{"formula": "HfTiSe2S4", "sg": "Pm", "xc": "HSE06 with spin-orbit coupling", "theoretical E_gap [eV]": 0.7}
{"formula": "half-Heusler TiCoAs", "sg": "F4̄3m, #216", "xc": "DFT (PBEsol)", "theoretical E_gap [eV]": 1.3}
{"formula": "KSrP", "sg": "F4̄3m, #216", "xc": "hybrid DFT (HSE06)", "theoretical E_gap [eV]": 1.9}
{"formula": "aluminum nitride", "xc": "GW (G0W0 from PBE)", "theoretical E_gap [eV]": 5.8, "experiment": "band gap 6.1 eV"}
{"formula": "VHTe₂", "sg": "P6₃/mmc, #194", "xc": "hybrid DFT (HSE06)", "theoretical E_gap [eV]": 1.3}
{"formula": "Y₂ScSi₂", "sg": "P4/mbm, #127", "xc": "r2SCAN+rVV10", "theoretical E_gap [eV]": 0.0}
{"formula": "xenotime YPO4", "sg": "I41/amd", "xc": "hybrid DFT (HSE06)", "theoretical E_gap [eV]": 7.8, "experiment": "band gap 8.1 eV"}
{"formula": "Li₄Cu₂Se₃", "sg": "I4/mmm, #139", "xc": "DD-r2SCANH with spin-orbit coupling", "theoretical E_gap [eV]": 2.9}
{"formula": "graphite (carbon)", "sg": "P6₃/mmc, #194", "case": "under +4.5% shear between [11̄00] and [112̄0]", "xc": "DFT-LDA", "theoretical E_gap [eV]": 0.0, "experiment": "unstrained C (graphite, P63/mmc): band gap 0.0 eV (0 K)"}
{"formula": "NaCl-type lithium hydride", "xc": "GW (G0W0 from PBE)", "theoretical E_gap [eV]": 4.8}
{"formula": "Ga₄AlSb₅", "sg": "Imm2, #44", "xc": "PBE0@PBE", "theoretical E_gap [eV]": 1.4, "experiment": "Al0.2Ga0.8Sb (alloy, F-43m): band gap 0.94 eV (300 K, cast ingot, p-type 8.6e17 to 2.8e18 cm-3, optical)"}
{"formula": "Cs₂AsF₅", "sg": "Cmcm, #63", "xc": "DFT (r2SCAN)", "theoretical E_gap [eV]": 5.6}
{"formula": "Mg₃SbN", "sg": "Pm3̄m, #221", "xc": "DFT (r2SCAN)", "theoretical E_gap [eV]": 1.2, "experiment": "Mg3SbN (Pm-3m): smallest direct gap 1.3 eV (film, 295 K, optical absorption onset)"}
{"formula": "AgBeAsO4", "sg": "R-3m", "xc": "hybrid DFT (HSE06)", "theoretical E_gap [eV]": 3.7}
{"formula": "CsRuBr₆", "sg": "R3̄m, #166", "xc": "r2SCAN+rVV10", "theoretical E_gap [eV]": 0.2}
{"formula": "SrCaPb", "sg": "F4̄3m, #216", "case": "start: HSE06", "xc": "GW (G0W0 from HSE06)", "theoretical E_gap [eV]": 1.3}
{"formula": "NASICON lithium titanium phosphate", "xc": "DD-r2SCANH", "theoretical E_gap [eV]": 5.7}
{"formula": "CsTlF₂", "sg": "P4mm, #99", "xc": "hybrid DFT (HSE06)", "theoretical E_gap [eV]": 4.2}
{"formula": "Si₂GeSn", "sg": "Pmm2, #25", "xc": "DFT (r2SCAN)", "theoretical E_gap [eV]": 0.3}
{"formula": "TlCu₂Se₂", "sg": "I4/mmm, #139", "xc": "HSEsol", "theoretical E_gap [eV]": 0.0}
{"formula": "Li2O", "sg": "Fm-3m", "xc": "GW (G0W0 from PBEsol)", "theoretical E_gap [eV]": 7.4, "experiment": "band gap 8.0 eV (single crystal)"}
{"formula": "potassium tetrabromopalladate(II)", "sg": "P4/mmm, #123", "xc": "hybrid DFT (HSE06)", "theoretical E_gap [eV]": 2.6, "experiment": "optical gap 1.82 eV (single crystal, 8 K, optical absorption)"}
{"formula": "AgBiHgI₆", "sg": "P312, #149", "xc": "hybrid DFT (HSE06)", "theoretical E_gap [eV]": 0.9}
{"formula": "aluminum antimonide", "xc": "revPBE+D3", "theoretical E_gap [eV]": 1.3, "experiment": "band gap 1.62 eV (300 K)"}